Q: What does DFT (PBE) give for HfGeO4 [Cmcm]?
A: The volume is 13.5 Å³/atom.
Experimentally, HfGeO4 (I41/a) has a volume of 10.34 Å³/atom (diffraction).

Task: estimate the DFT (PBE) result for fergusonite LaNbO4 [C2/c] (at 4 GPa).
Answer: volume 13.8 Å³/atom
Measurements on LaNbO4 (C2/c) at ambient pressure find a volume of 13.95 Å³/atom (diffraction).

Q: What does PET-OMAD-S (machine-learned potential) give for ScAlN2 [R3m]?
A: The volume is 12.3 Å³/atom.

Task: estimate the r2SCAN+rVV10 result for W3AsTe5 [R-3m].
Answer: volume 24.6 Å³/atom

Q: What does WC give for zinc-blende GaAs [F-43m] (at 2 GPa)?
A: The volume is 22.6 Å³/atom.
Experiment gives GaAs (F-43m) at ambient pressure a volume of 22.59 Å³/atom (diffraction).

Q: What does DFT (r2SCAN) give for LiSrWN3 [Pna21]?
A: The volume is 16.1 Å³/atom.

Task: estimate the hybrid DFT (HSE06) result for Li3BiF6 [Fm-3m].
Answer: volume 10.0 Å³/atom

Task: estimate the Stillinger-Weber (force field) result for HgZn2S3 [P3m1].
Answer: volume 21.5 Å³/atom

Task: estimate the DFT (r2SCAN) result for ZrAl4C4 [P-3m1] (no spin).
Answer: volume 11.8 Å³/atom

Q: What does r2SCAN+rVV10 give for TlAcSnCl6 [P3]?
A: The volume is 27.2 Å³/atom.

Task: estimate the DFT (r2SCAN) result for NaPF6 [R-3].
Answer: volume 11.3 Å³/atom
In the lab, NaPF6 (Fm-3m) shows a volume of 13.79 Å³/atom (diffraction).

Q: What does r2SCAN+rVV10 give for PaPo2 [P4/nmm] (non-spin-polarized)?
A: The volume is 32.1 Å³/atom.

Task: estimate the DFT (r2SCAN) result for Na2RuNbO6 [R-3].
Answer: volume 12.5 Å³/atom

Task: estimate the r2SCAN+rVV10 result for KCrBr3 [Pnma].
Answer: volume 27.5 Å³/atom

Task: estimate the PET-OMAD-S (machine-learned potential) result for ordered Ta0.5Nb0.5C [P-4m2].
Answer: volume 13.8 Å³/atom

Task: estimate the r2SCAN+rVV10 result for Pb6HBr13 [C2/m].
Answer: volume 30.8 Å³/atom

Task: estimate the r2SCAN+rVV10 result for Ta3SI6Br [P3m1].
Answer: volume 30.0 Å³/atom

Q: What does DFT (r2SCAN) give for Hf3Ta2Ge3C [C2/m]?
A: The volume is 16.1 Å³/atom.

Q: What does DFT (r2SCAN) give for K2Zn3GaAs4 [C222]?
A: The volume is 23.5 Å³/atom.

Q: What does r2SCAN+rVV10 give for CsTa3Te3 [Immm]?
A: The volume is 30.6 Å³/atom.

Q: What does DFT (PBE) give for AsAlNSb [R3m]?
A: The volume is 21.0 Å³/atom.

Task: estimate the optB88-vdW result for CdCN2 [R-3m].
Answer: volume 13.6 Å³/atom
In experiments on it, the volume is 13.10 Å³/atom (diffraction).

Task: estimate the DFT (r2SCAN) result for V5OsGe2 [P-4m2].
Answer: volume 13.2 Å³/atom

Task: estimate the r2SCAN+rVV10 result for Cs2AgRuCl6 [Fm-3m].
Answer: volume 26.1 Å³/atom

Q: What does hybrid DFT (HSE06) give for CsCdI3 [F222]?
A: The volume is 52.8 Å³/atom.

Task: estimate the r2SCAN+rVV10 result for Ba2ZnI2Cl4 [Fmm2].
Answer: volume 31.9 Å³/atom

Q: What does DFT (PBEsol) give for Hf2Pd [I4/mmm]?
A: The volume is 18.8 Å³/atom.
As measured, Hf2Pd (I4/mmm) has a volume of 19.48 Å³/atom (diffraction).

Q: What does r2SCAN+U give for TlMn2F5 [Imm2]?
A: The volume is 16.8 Å³/atom.

Q: What does DFT (r2SCAN) give for SrPtSi [P2_13]?
A: The volume is 23.0 Å³/atom.

Q: What does PET-OMAD-S (machine-learned potential) give for LaB6 [Pm-3m]?
A: The volume is 10.3 Å³/atom.
Experimentally, it has a volume of 10.26 Å³/atom (diffraction).

Task: estimate the vdW-DF3-opt2 result for ZrTe3 [P2_1/m].
Answer: volume 28.9 Å³/atom
In the lab, it shows a volume of 28.95 Å³/atom (293 K, diffraction).

Task: estimate the DFT (r2SCAN) result for MgTl3 [Pm-3m].
Answer: volume 27.2 Å³/atom